Reported measurements

formula & method & unit cell volume [Å³] \\
\hline
CuGaSe2 (chalcopyrite, I-42d, 16 atoms per cell, X-ray diffraction) & experiment & 347.4 \\
Al2Pt (anti-CaF2 type, Fm-3m, 12 atoms per cell, powder XRD with LaB6 standard) & experiment & 206.6 \\
LiCoO2 (layered rhombohedral R-3m, R-3m, hexagonal axes, Z = 3, powder, 300 K, hexagonal setting, X-ray diffraction) & experiment & 96.41 \\
HCl (Fmmm, Z = 4, diffraction) & experiment & 153.7 \\
NaLuO2 (α-NaFeO2 type, R-3m, hexagonal axes, Z = 3) & experiment & 157.7 \\
CrFe2Si (Fm-3m, Z = 4, X-ray diffraction) & experiment & 183.2 \\
C4H6NO (P21/c, Z = 4, 120 K, diffraction) & experiment & 405.3 \\
Eu3Ga8 (Immm, Z = 2, diffraction) & experiment & 498.5 \\